First-principles data

formula & space group & system & lab value & method & remark & calculated energy band gap [eV] \\
\hline
tetragonal SrCuSeF & P4/nmm, No. 129 & (001) in-plane biaxial strain of +0.75% & SrCuSeF (P4/nmm): optical gap = 2.8 eV (at an unstated temperature, by optical transmission, on a film) & RS-DDH & - & 2.58 \\
Ba3B6O11F2 & P21 & - & - & HSE06 & - & 7.08 \\
orthorhombic cadmium platinum oxide (CdPt3O6) & Cmmm, No. 65 & - & - & HSE06 & - & 1.21 \\
LaCrCl2F4 & I4/mmm & -1% biaxial strain in the (001) plane & - & HSE06 & - & 4.20 \\
orthorhombic strontium zinc tin selenide (SrZnSnSe4) & Ama2, No. 40 & - & SrZnSnSe4 (orthorhombic): band gap = 2.14 eV & HSE06 & - & 2.68 \\
tetragonal Pd7InSb2P2 & I4/mmm, No. 139 & - & - & r2SCAN & - & 0.00 \\
orthorhombic CaAgAl intermetallic & Pnma, No. 62 & - & - & r2SCAN & - & 0.00 \\
Cs2KInBr4 & P2/m & - & - & HISS & - & 4.00 \\
tetragonal Ba3Lu2O5F2 & I4/mmm, No. 139 & - & - & HSE06 & - & 5.11 \\
tetragonal copper manganese iodide (Cu2MnI4) & I-42m, No. 121 & - & - & HSEsol & - & 3.20 \\
Y2PdSn2 & C2/m & - & - & HSE06 & - & 0.00 \\
monoclinic NbS2Cl2 & C2/m, No. 12 & using the r2SCAN-rVV10 relaxed structure & band gap = 1.89 eV (single crystal, 298 K, indirect, optical absorption) & LC-ωPBE & - & 7.47 \\
orthorhombic WMoSiGe3 & Amm2, No. 38 & - & - & HSE12+SOC & - & 0.00 \\
double perovskite Sr2MnMoO6 & P21/c, No. 14 & - & - & HSE06 & - & 2.14 \\
trigonal barium tantalum chromium oxide (Ba3Ta2CrO9) & P-3m1, No. 164 & under uniaxial strain of +2% in the [0001] direction & - & PBEsol & - & 0.00 \\
rhombohedral B2Te3S6 & R-3c, No. 167 & - & - & r2SCAN & - & 0.55 \\
monoclinic Cu2CdGeTeS3 & Cm, No. 8 & - & - & HSE06 & - & 1.21 \\
HfSi2O6 & Cm & - & - & TPSSh & - & 3.89 \\
monoclinic lithium metavanadate (LiVO3) & Cm, No. 8 & - & LiVO3 (C2/c): band gap = 3.1 eV (powder, 295 K, diffuse reflectance) & PBEsol & - & 2.70 \\
HfPdCuGe2 & I-4m2 & - & - & r2SCAN+SOC & - & 0.00 \\
triclinic C16H24Cl2N2O4 & P-1, No. 2 & (001) in-plane biaxial strain of -1% & - & r2SCAN+D3(BJ) & - & 1.83 \\
tetragonal beryllium sodium fluoride (BeNa2F4) & I-42m, No. 121 & - & - & HSE06 & - & 9.11 \\
monoclinic AuGeSe3 & P21/m, No. 11 & - & - & r2SCAN+rVV10 & - & 0.31 \\
tetragonal aluminum rhodium silicide (AlRh2Si) & P4/mmm, No. 123 & - & - & PBEsol+DMFT & - & 0.00 \\
monoclinic C2H3N3S & P21/c, No. 14 & - & - & HSE06 & - & 4.54 \\
TaFeGe & P63mc & (11-20) surface, 6.1 Å film & - & PBEsol+DMFT & - & 0.00 \\
orthorhombic calcium vanadium oxide (CaV2O5) & Pmmn, No. 59 & - & - & HSE06 & - & 3.32 \\
Sr3V1.5P0.5O8 & R-3m, No. 166 & substitutionally disordered alloy & - & HSE06 & - & 5.32 \\
orthorhombic barium zinc fluoride (BaZnF4) & Cmc21, No. 36 & - & - & r2SCANh & - & 6.63 \\
monoclinic zirconium tin oxide (ZrSnO4) & P2/c, No. 13 & - & - & HSE06 & - & 5.30 \\
rhombohedral hafnium diselenide (HfSe2) & R-3m, No. 166 & under an applied pressure of 1 GPa & HfSe2 (P-3m1) at ambient pressure: band gap = 1.1 eV & HSE06+D3 & doubtful: two programs disagree under rev-vdW-DF2 & 0.91 \\
tetragonal BaSiN2 & I-42d, No. 122 & (110) in-plane biaxial strain of +0.8% & unstrained BaSiN2 (Cmce): optical gap = 4.1 eV (roughly, at an unstated temperature) & evGW0@r2SCAN & - & 3.28 \\